{"compound": "V4NiRu5", "space_group": "P4/mmm", "method": "r2SCAN with spin–orbit coupling", "orbital magnetic moment of nickel with spins along c [μ_B]": 0.065, "orbital contribution to the Ni magnetic moment with spins oriented along the a axis [μ_B]": 0.044}
{"compound": "monoclinic Fr2NpS3", "space_group": "C2/c, no. 15", "method": "r2SCAN+rVV10", "m_e* [m_0]": 7.80}
{"compound": "W(111)–single-layer HfS2 interface", "method": "r2SCAN+rVV10", "remark": "the sheet didn't stay whole", "work of separation without relaxation [J/m2]": 2.19, "interlayer distance [Å]": 1.72, "WF of the contact [eV]": 4.21, "vacuum-level shift ΔE_vac upon sheet adsorption [eV]": 0.814}
{"compound": "tetragonal VNi", "space_group": "P4/mmm, no. 123", "system": "+1% strain applied along the [001] axis", "method": "HSE06", "average DOS within approximately ±0.2 eV of the Fermi level [states/eV per atom]": 0.506, "average band velocity magnitude at E_F [10⁵ m/s]": 6.270}
{"compound": "ZnHfO3", "space_group": "Amm2", "method": "evGW@r2SCAN", "computed electronic band gap [eV]": 5.1}
{"compound": "hexagonal SrMgAl4", "space_group": "P6/mmm, no. 191", "system": "+1% strain applied along the [11-20] axis", "method": "HSE06", "average DOS within approximately ±0.2 eV of the Fermi level [states/eV per atom]": 0.395}
{"compound": "tetragonal Rh5Ni4", "space_group": "I4/mmm, no. 139", "system": "(101) surface plane, film 13.2 angstroms in thickness", "method": "r2SCAN+rVV10", "magnetization M [μB/atom]": 0.9}
{"compound": "amorphous Si0.46S0.4Te0.14", "method": "r2SCAN+rVV10", "remark": "a learned potential made the glass; this method failed its lab check; its conductivities tend to be low", "κ_AF(100 K) [W/m-K]": 0.155, "κ_AF(150 K) [W/m-K]": 0.181, "κ_AF(200 K) [W/m-K]": 0.196, "κ_AF(250 K) [W/m-K]": 0.206, "κ_AF(400 K) [W/m-K]": 0.219, "κ_AF(500 K) [W/m-K]": 0.223}
{"compound": "triclinic AuInTe2", "space_group": "P1, no. 1", "method": "GGA-PBEsol", "m_e* [m_0]": 0.30}
{"compound": "orthorhombic Ba4Au3Ga", "space_group": "Pmm2, no. 25", "method": "r²SCAN", "volume per atom [Å^3/atom]": 34}
{"compound": "orthorhombic CuHg2InS4", "space_group": "Pmn21, no. 31", "system": "H_{i}, in the growth limit that most favours this defect", "method": "r2SCAN with HSE06 band edges", "formation energy for E_F in the middle of the band gap [eV]": 0.84}
{"compound": "orthorhombic Ca2Pt2Zn", "space_group": "Immm, no. 71", "method": "PET-OMat-S (machine-learned potential)", "volume per atom [Å^3/atom]": 21}
{"compound": "triclinic Cs2TiP4O13", "space_group": "P-1, no. 2", "method": "HSE06", "volume per atom [Å^3/atom]": 16, "measured": "volume = 15.60 Å³/atom (diffraction)"}
{"compound": "monoclinic Co4NiRh2Pt2", "space_group": "C2/m, no. 12", "method": "r²SCAN", "magnitude of the Co spin magnetic moment with spin-orbit coupling [μ_B]": 2.17, "magnitude of the Ni spin magnetic moment with spin-orbit coupling [μ_B]": 0.87, "magnitude of the Rh spin magnetic moment with spin-orbit coupling [μ_B]": 0.89, "magnitude of the Pt spin magnetic moment with spin-orbit coupling [μ_B]": 0.38, "total m_s (with SOC) [μB per formula unit]": 11.44}
{"compound": "ScPtBi", "space_group": "F-43m", "method": "HSE06 with spin–orbit coupling", "undoped thermopower S at 300 K with relaxation time inversely proportional to the DOS [uV/K]": -49, "undoped thermopower S at 600 K with relaxation time inversely proportional to the DOS [uV/K]": -27, "undoped thermopower S at 900 K with relaxation time inversely proportional to the DOS [uV/K]": -10}
{"compound": "orthorhombic W2B2C", "space_group": "Imm2, no. 44", "method": "vdW-DF2", "remark": "doubtful: it includes the strain energy of another functional's geometry", "formation energy referenced to the Imm2 phases of W2B3 and W2C3 [meV/atom]": 302.6}